First-principles data

1. ordered LaSBr$_{0.5}$I$_{0.5}$ (Pmm2, no. 25): r2SCAN+D3(BJ) (remark: doubtful: it relaxed to a cell whose proportions differ from the given one's by over 8%) volume 34.9 Å³/atom
2. ordered Si$_{0.5}$Ge$_{0.25}$Sn$_{0.25}$ (P3m1, no. 156): DFT (PBEsol) volume 23.9 Å³/atom
3. TaTiCo3Cu (R3m): EAM (force field) volume 13.1 Å³/atom
4. Au3 Hf5 (P4/mmm, no. 123): DFT (PBEsol) volume 19.5 Å³/atom
5. Ag3 Br8 Pt1 (C222, no. 21): r2SCAN+rVV10 volume 27.0 Å³/atom
6. Ba1 O3 Zr1 (R$\bar{3}$c, no. 167): rigid-ion Morse (force field) (remark: doubtful) volume 14.8 Å³/atom [lab value: Ba1 O3 Zr1 (Pm-3m): volume 14.73 Å³/atom (diffraction)]
7. Al7 Mn2 Ni2 (C2/m, no. 12): r2SCAN meta-GGA (remark: doubtful: the cells may be in different spin or electronic states, so their differences needn't come from the stated change) volume 13.3 Å³/atom
8. La1 Rh4 Se8 (R$\bar{3}$m, no. 166): r2SCAN meta-GGA volume 23.6 Å³/atom
9. Po1 S1 Zr1 (Pnma, no. 62), +1% uniaxial strain parallel to [100]: DFT-LDA volume 26.0 Å³/atom
10. C2 Ca11 N10 (P4$_2$/mnm, no. 136): r2SCAN meta-GGA volume 16.3 Å³/atom
11. O11 Sr4 V4 (Cmmm, no. 65): r2SCAN meta-GGA volume 12.1 Å³/atom
12. In3 Sb1 Te2 (Immm, no. 71): r2SCAN+rVV10 volume 28.8 Å³/atom